First-principles data

## Ag$_5$Sn [R32], (10-10) in-plane biaxial strain of +2.4%
PET-OMAD-S (machine-learned potential) results
volume: 17.9 Å³ per atom

## Na$_2$MoO$_4$ [Fd-3m]
r2SCAN results
volume: 13.4 Å³ per atom
experimental value: volume = 13.50 Å³/atom (298 K, diffraction)

## Ti$_3$WC$_4$ [R-3m]
r2SCAN results
volume: 10.2 Å³ per atom

## CaIrO3-type Al$_2$O$_3$
r2SCAN results
volume: 8.2 Å³ per atom
experimental value: Al2O3 (R-3c): volume = 8.47 Å³/atom (diffraction)